Compound & Space group & System & Method & Remark & Result & experiment \\
\hline
tetragonal ZnFeLa₂C & P4/mmm & Ga substituting for Zn, with 16.7% gallium & DFT (r2SCAN) & - & lattice parameter a 5.384 angstrom; c-axis length 3.697 angstrom; volume change per atom 2.586 % & - \\
CoRuAg3Cu3 & P2/m & - & MACE-MPA-0 (machine-learned potential) & - & formation energy 0.3 eV per atom & - \\
TlBa2PuF8 & I-4m2 & - & r²SCAN+U & - & volume per atom 19 Å³/atom & - \\
tetragonal Al₃Sc₅ & P4/mmm & - & DFT (r2SCAN) & - & NN Sc–Al separation 2.97 angstrom & - \\
monoclinic PrSbO₄ & P2₁/c & - & hybrid DFT (HSE06) & 4f levels left out & computed E_gap 4.1 eV & - \\
monoclinic CoCaRbCl₅ & C2/c & - & r²SCAN+U+rVV10 & - & NN Co–Cl separation 2.28 angstrom; NN Ca–Cl separation 2.61 angstrom; NN Rb–Cl separation 3.14 angstrom & - \\
tetragonal Au₂Mg₂Sr & P4/mmm & - & DFT (r2SCAN) & - & ε_2 at 0.5 eV excluding the intraband (Drude) term 29; ε_2 at 0.75 eV excluding the intraband (Drude) term 37; ε_2 at 1 eV excluding the intraband (Drude) term 45; ε_2 at 1.25 eV excluding the intraband (Drude) term 27; ε_2 at 1.5 eV excluding the intraband (Drude) term 14; ε_2 at 2 eV excluding the intraband (Drude) term 7.0 & - \\
cubic Pd₂Nd₂O₇ & Fd-3m & - & DFT (r2SCAN) & - & DOS effective mass m_d* of the conduction band 1.6 m_0; electron effective density of states (Nc) at 300 K 5.1e+19 cm^-3; energy of the next conduction band above the lowest one 0.00 eV; effective mass of a hole (m*_h) 1.9 m_0; valence band DOS mass 5.9 m_0; hole effective density of states (Nv) at 300 K 3.6e+20 cm^-3 & - \\
tetragonal Ga₉Zr₂Sc & P4/mmm & - & DFT (r2SCAN) & - & volume per atom 17 Å³/atom & - \\
I41/amd MoB(001) on Fm-3m KCl(100) & - & - & r²SCAN+rVV10 with HSE06 band edges & this method failed a lab check: a barrier's change between two metals on one substrate & electron injection barrier 2.03 eV; hole injection barrier 4.56 eV & - \\
Si5C & P-6m2 & -2% uniaxial strain along [1-100] & MEAM (force field) & - & strain energy 2.536 meV atom⁻¹; uniaxial stress σ (positive in tension) -4.258 GPa & - \\
Li5HF4 & R-3m & - & PET-MAD-S 1.6 (machine-learned potential) & - & Hill-averaged shear modulus G_H 51.02 GPa; Hill-averaged Young's modulus 120.6 GPa; elastic constant C11 137.9 GPa; elastic constant C12 30.25 GPa; elastic constant C13 22.58 GPa; elastic constant C33 141.5 GPa & - \\
ZnTe & F-43m & interstitial Te, in the growth that favours it most & r²SCAN+rVV10 with HSE06 band edges & - & E_f(q = +2, E_F = E_VBM) 2.52 eV; E_f(q = +1, E_F = E_VBM) 2.41 eV; E_f(q = 0, E_F = E_VBM) 2.76 eV; E_f(q = -1, E_F = E_VBM) 5.79 eV; E_f(q = -2, E_F = E_VBM) 8.27 eV & - \\
triclinic Nb₂SiTe₄ & P-1 & - & r²SCAN+D4 & - & exfoliation energy per unit area 16.6 meV/Å^2 & - \\
orthorhombic MgLiNa₂H₅ & Cmc2₁ & - & DFT (r2SCAN) & - & NN Mg–H separation 1.86 angstrom; NN Li–H separation 2.01 angstrom; NN Na–H separation 2.19 angstrom & - \\
Ba5Ta4O15 & P-3m1 & Ba vacancy, site 1a at 0 0 0, in the growth that favours it most & r²SCAN with HSE06 band edges & - & E_f(q = +2, E_F = E_VBM) 3.03 eV; E_f(q = -1, E_F = E_VBM) 4.39 eV; E_f(q = -2, E_F = E_VBM) 5.38 eV & - \\
Ba4La3YTe8 & R-3m & - & r²SCAN+rVV10 & - & ε_2 at 0.5 eV excluding the intraband (Drude) term 6.5; ε_2 at 0.75 eV excluding the intraband (Drude) term 2.4; ε_2 at 1 eV excluding the intraband (Drude) term 1.1; ε_2 at 1.25 eV excluding the intraband (Drude) term 1.4; ε_2 at 1.5 eV excluding the intraband (Drude) term 1.9; ε_2 at 2 eV excluding the intraband (Drude) term 1.3 & - \\
monoclinic TiCl₃ (titanous chloride) & C2/c & - & hybrid DFT (HSE06) & - & computed monolayer band gap 2.62 eV & - \\
rock-salt magnesium monoxide & - & temperature: 300 K & DFT (r2SCAN) & - & cubic force at classical thermal amplitudes (% of harmonic) 12; percentage contribution of four-phonon processes to the scattering of heat-carrying phonons 10; off-diagonal contribution to lattice thermal conductivity in percent 0.00 & - \\
Pb2I3Cl & P-3m1 & - & r²SCAN+rVV10 & - & NN Pb–Cl separation 2.94 angstrom; NN Pb–I separation 3.23 angstrom & - \\
2H-gallium monoarsenide & - & - & r²SCAN+rVV10 & - & volume per atom 22 Å³/atom & GaAs (F-43m): volume 22.59 Å³/atom (diffraction) \\
trigonal Ba₃CdTa₂O₉ (barium cadmium tantalate) & P-3m1 & - & DFT (r2SCAN) & - & NN Ta–O separation 1.92 angstrom; NN Cd–O separation 2.25 angstrom; NN Ba–O separation 2.91 angstrom & - \\
monoclinic Sn₃Ba₂O₈ & C2/m & (001)-plane biaxial strain: +1.5%, cell clamped out of plane & rigid-ion Morse (force field) & - & lowest zone-center optical phonon frequency (negative if imaginary) 81.69 1/cm & - \\
monoclinic Pu₂CdRb₃O₉ & Cm & - & r²SCAN shifted to the HSE06 gap & - & long-wavelength index of refraction 2.22; electronic dielectric constant 4.94; refractive index at a wavelength of 589 nm 2.39; optical birefringence (λ → ∞) 0.083; birefringence Δn at 589 nm 0.108; direct absorption edge (α = 1 μm⁻¹) 2.40 eV & - \\
triclinic Tl₃SbS₄ & P-1 & - & r²SCAN+rVV10 & - & average Bader volume of Tl 29.1 Å³; average Bader volume of Sb 18.1 Å³; average Bader volume of S 28.7 Å³ & - \\
orthorhombic MnGeO₄ & Pmmm & - & DFT (r2SCAN) & - & K_0 255 GPa & - \\
strontium acetylide-I & - & p-type carriers & HSE06 with spin–orbit coupling & - & thermoelectric power (TEP) at 600 K with doping of 1e+18 per cubic centimetre 796 uV/K; thermoelectric power (TEP) at 600 K with doping of 1e+19 per cubic centimetre 598 uV/K; thermoelectric power (TEP) at 600 K with doping of 1e+20 per cubic centimetre 400 uV/K; thermoelectric power (TEP) at 600 K with doping of 1e+21 per cubic centimetre 214 uV/K & - \\
tetragonal RuZr₂ & P4/mmm & - & DFT (r2SCAN) & - & NN Zr–Ru separation 2.83 angstrom; d_NN(Zr–Zr) 3.14 angstrom & - \\
orthorhombic LiHTe & Pmc2₁ & +2.25% biaxial strain parallel to (100) & LAK & - & hole effective mass m_h* harmonically averaged over directions 0.621 m_0 & - \\
hexagonal NaPuO₅C & P6₃/mmc & - & hybrid DFT (HSE06) & - & computed E_gap 4.5 eV & - \\
monoclinic InTl₂NaI₄ & P2/m & - & hybrid DFT (HSE06) & - & computed minimum direct band gap 1.99 eV; computed E_g (with SOC) 1.70 eV; computed min. direct gap (incl. SOC) 1.77 eV & - \\
GeBi₂Te₄/SnS₂ bilayer & - & - & r²SCAN+rVV10 with HSE06 band edges & this method failed a lab check: barrier for holes & hole barrier from SnS₂ into GeBi₂Te₄ -1.84 eV & - \\